Calculated properties

r²SCAN+rVV10 run on Ni2SnBr6 [P-31c] finished: volume = 27.5 Å³/atom
HSE06 hybrid DFT run on AgZn14Hf13O42 [P1] finished: volume = 11.6 Å³/atom
r2SCAN meta-GGA run on Zn3Pt7 [C2/m, monoclinic] finished: volume = 14.7 Å³/atom
r2SCAN meta-GGA run on VRbI3 [P63/mmc, hexagonal] (remark: not the ground state) finished: volume = 39.3 Å³/atom; vs observed: VRbI3 (P63cm): volume 37.76 Å³/atom (diffraction)